Calculations on a Mn-for-Cr substitution in TaCrC₂ (R-3m) (25% Mn-doped) with TM yield a mean density of states in a window of roughly ±0.4 eV centred on EF of 0.421 states/eV per atom, a spin polarization P close to the Fermi level of 17.35 %, a total magnetization of the cell of 7.731 μ_B and a maximum local spin moment of 2.247 μ_B.

Calculations on URbCl₅ (C2/c) with r²SCAN+U shifted to the HSE06 gap yield a direct optical absorption onset E_onset at 1 μm⁻¹ of 4.53 eV, a theoretical offset of the absorption onset above the band gap of 1.15 eV, a direct optical absorption onset E_onset at 10 μm⁻¹ of 4.92 eV, an α at 589 nm (direct transitions only) of 0.00 per μm and a photovoltaic efficiency limit of a 0.5 μm film from direct optical transitions of 0.1 %.

Calculations on a Ca-for-Zr substitution adjacent to a C-for-O substitution in monoclinic ZrO₂ (P2₁/c) with PBE0 (remark: C_O(+6) may not be converged) yield a binding energy for C_O⁶⁺ + Ca_Zr²⁻ → (C_O–Ca_Zr)⁴⁺ (positive if bound) of 3.09 eV.

With r²SCAN+rVV10, we obtain for Al₄BaSe₇ (Pc) an effective hole mass along a direction 10° from the a axis of 1.6 m_0, a b-axis hole effective mass of 1.9 m_0 and a valence-band hole effective mass at an angle of 10° to the reciprocal axis c* of 6.3 m_0.

Calculations on C₄H₄O₆Pb (P2₁2₁2₁) with HSE06 yield a theoretical Eg^dir of 5.43 eV, a theoretical energy gap including spin-orbit interaction of 4.91 eV and a theoretical lowest direct energy gap with spin–orbit effects of 5.03 eV.

With r²SCAN, we obtain for Pt₃PdFe₂ (Fddd) an elastic constant C11 of 367 GPa, an elastic constant C12 of 175 GPa, an elastic constant C13 of 129 GPa, an elastic constant C22 of 292 GPa, an elastic constant C23 of 187 GPa and an elastic constant C33 of 329 GPa.

With r²SCAN with HSE06 band edges, we obtain for Mg on Al's site in Al2O3 (Pna21) (site 4a at 0.18 0.66 0.01, in the growth that favours it most) (remark: further charges may be stable) a defect formation energy with EF halfway between the VBM and CBM of -0.13 eV.

Calculations on Co₂MgSc₃ (P4/mmm) with r²SCAN yield a formation energy per atom of -0.3 eV/atom.

Calculations on SnAl₅Ba₅ (P-6m2) with r²SCAN yield a σ_abs/V for a small spherical nanoparticle in water at λ = 400–700 nm of 15 μm²/μm³ and a σ_abs/V for a small spherical nanoparticle in water at λ = 700–1350 nm of 5.0 μm²/μm³.

When FeVO4 (P-1) is measured, the ordered moment is 4.51 μB (for Fe, the largest of three sites, along the ellipse's major axis, at 2 K, by neutron diffraction). Calculations on FeVO4 (Cmcm) with r²SCAN+U yield a highest spin moment in any atom-centred sphere of 3.99 μ_B and an energy change from the most favourable altermagnetic order to the most favourable competing order of -2.8 meV per magnetic atom.

With r²SCAN with HSE06 band edges, we obtain for the Sr self-interstitial in W₂Sr₃O₉ (C2/c) (under the most favorable growth conditions for the defect) (remark: further charges may be stable) a ΔEf(q = +2) with the Fermi energy at the VBM of 0.18 eV, a ΔEf(q = +1) with the Fermi energy at the VBM of 3.79 eV and a ΔEf(q = 0) with the Fermi energy at the VBM of 7.55 eV.

Calculations on FeCo (P-3m1) with PBEsol+DMFT yield a maximum PM-phase persistent d-shell moment of 2.194 μ_B and a maximum instantaneous local moment of a d shell of 2.553 μ_B.